Calculations on LiCm(CN2)2 (P21/m) with DFT-r2SCAN yield a me* (DOS) of 10 m0, an effective DOS Nc (T = 300 K) of 8.2e+20 per cm³, an energy distance to the next-lowest conduction band with the same spin orientation of 0.01 eV, a mh* of 1.2 m0, a density of states effective mass of holes of 1.5 m0 and an effective density of states at the valence band edge at 300 K of 4.6e+19 per cm³.

With DFT-HSE06, we obtain for CdGa2SiAs4 (I-42m) a V/N of 23.5 Å³/atom.

Calculations on Fr2RbF3 (Immm) with DFT-HSE06 yield a calculated VBM–CBM gap of 6.47 eV.

With WC, we obtain for Mg3Hg2STe4 (R3m) (+3% uniaxial strain along [1-100]) a V/N of 32.4 Å³/atom.

Calculations on the (101) surface of DyPtAl (Pnma) with DFT-r2SCAN yield a workfunction of 3.12 eV.

Calculations on CuHfSc2 (P4/mmm) with DFT-r2SCAN yield a calculated VBM–CBM gap of 0.00 eV.

With DFT-r2SCAN, we obtain for Pt2RuV (P4/mmm) a Curie temp. of 466 K, a mean-field ordering temperature of 575 K, a Curie-Weiss temperature θCW of 575 K and a bandwidth of the spin-wave dispersion of 421 meV.

Calculations on Si clathrate V with DFT-r2SCAN yield a V/N of 23.3 Å³/atom. As measured, Si (Fd-3m) has a volume of 20.02 Å³/atom (diffraction).